First-principles data

At the DFT-r2SCAN level, hexagonal molybdenum monophosphide (MoP) (P-6m2) (-1.5% uniaxial strain parallel to [11-20]) shows a frequency of the lowest Γ-point optical mode (negative values denote imaginary frequencies) of 404.4 cm-1, an e-ph coupling constant of 0.280 and an electronic mean free path ℓ at 300 K of 10.85 nm. At the DFT-r2SCAN level, cubic ordered Ta0.5Nb0.5Mo (Fm-3m) shows a frequency of the lowest Γ-point optical mode (negative values denote imaginary frequencies) of 188.5 cm-1, an e-ph coupling constant of 0.273 and an electronic mean free path ℓ at 300 K of 15.70 nm. At the SevenNet-0+D3(BJ) (machine-learned potential) level, monoclinic HfSn3S7Se (Pm) shows a frequency of the lowest Γ-point optical mode (negative values denote imaginary frequencies) of 24.78 cm-1. According to DFT-r2SCAN, rocksalt titanium monocarbide (under biaxial strain of +0.8% in the (110) plane) has a frequency of the lowest Γ-point optical mode (negative values denote imaginary frequencies) of 488.5 cm-1. At the DFT-PBEsol level, trigonal CaBe2P2 (P-3m1) shows a frequency of the lowest Γ-point optical mode (negative values denote imaginary frequencies) of 139.7 cm-1, an orientation-averaged phonon thermal conductivity at 300 K of 23.90 W/mK, a lattice thermal conductivity perpendicular to the c axis at 300 K of 27.60 W/mK, a lattice thermal conductivity κL along c at 300 K of 16.51 W/mK and an average κL at 300 K (isotopically pure) of 24.59 W/mK. In the lab, unstrained TaC (NaCl type, Fm-3m) shows a resistivity of 30 μΩ cm. In the lab, unstrained TaC (fcc, Fm-3m) shows a resistivity of 30 μΩ cm (pyrolytic deposit). In the lab, unstrained TaC (rock salt, Fm-3m) shows an electron–phonon coupling constant of 0.65 (powder, by McMillan's formula, specific heat and Tc with McMillan formula). At the DFT-PBEsol level, cubic tantalum monocarbide (under biaxial strain of +1% in the (001) plane) shows a frequency of the lowest Γ-point optical mode (negative values denote imaginary frequencies) of 529.7 cm-1, a basal-plane ρe-ph at 300 K of 17.83 micro-ohm cm, a phonon contribution to the c-axis resistivity at 300 K of 14.95 micro-ohm cm, an e-ph coupling constant of 0.820 and an electronic mean free path ℓ at 300 K of 4.303 nm. According to DFT-r2SCAN, NbSiC2 (P3m1) has a frequency of the lowest Γ-point optical mode (negative values denote imaginary frequencies) of 157.2 cm-1. According to DFT-PBEsol, tetragonal silicon(IV) sulfide has a frequency of the lowest Γ-point optical mode (negative values denote imaginary frequencies) of 114.7 cm-1. According to DFT-r2SCAN, AlB2-type zirconium boride (under biaxial strain of -1.6% in the (11-20) plane) has a frequency of the lowest Γ-point optical mode (negative values denote imaginary frequencies) of 464.8 cm-1, an e-ph coupling constant of 0.123 and an electronic mean free path ℓ at 300 K of 51.64 nm. At the DFT-PBEsol level, epsilon-TiH2 (I4/mmm) (+1.12% shear strain between [001] and [110]) shows a frequency of the lowest Γ-point optical mode (negative values denote imaginary frequencies) of 1141 cm-1, an e-ph coupling constant of 0.251 and an electronic mean free path ℓ at 300 K of 7.312 nm. Measurements on unstrained KBe2BO3F2 (R32) find a refractive index of 1.487 (at 400 nm, in the basal plane) and a size of the birefringence of 0.08 (single crystal, at 200 nm). According to DFT-PBE, KBBF (KBe2BO3F2) (R32) (-2.25% biaxial strain in the (0001) plane) has a frequency of the lowest Γ-point optical mode (negative values denote imaginary frequencies) of 60.69 cm-1, an orientationally averaged electronic relative permittivity εr,∞ of 2.150, an orientationally averaged refractive index in the long-wavelength limit of 1.466 and a birefringence (ne − no) of -0.083. At the SevenNet-l3i5 (machine-learned potential) level, tetragonal Sb2TaMoO8 (I-4) shows a frequency of the lowest Γ-point optical mode (negative values denote imaginary frequencies) of -112.4 cm-1. At the DFT-PBEsol level, rhombohedral elemental bismuth (at a pressure of 4 GPa) shows a frequency of the lowest Γ-point optical mode (negative values denote imaginary frequencies) of 56.77 cm-1. At the PET-MAD-S 1.6 (machine-learned potential) level, Ga (Cmce) shows a frequency of the lowest Γ-point optical mode (negative values denote imaginary frequencies) of 75.57 cm-1. According to DFT-PBEsol, TiRuAl2 (F-43m) has a frequency of the lowest Γ-point optical mode (negative values denote imaginary frequencies) of 188.3 cm-1. At the DFT-PBEsol level, trigonal NbTa2 (P-3m1) shows a frequency of the lowest Γ-point optical mode (negative values denote imaginary frequencies) of 96.37 cm-1, a basal-plane ρe-ph at 300 K of 19.38 micro-ohm cm, a phonon contribution to the c-axis resistivity at 300 K of 18.89 micro-ohm cm, an e-ph coupling constant of 0.915 and an electronic mean free path ℓ at 300 K of 3.164 nm.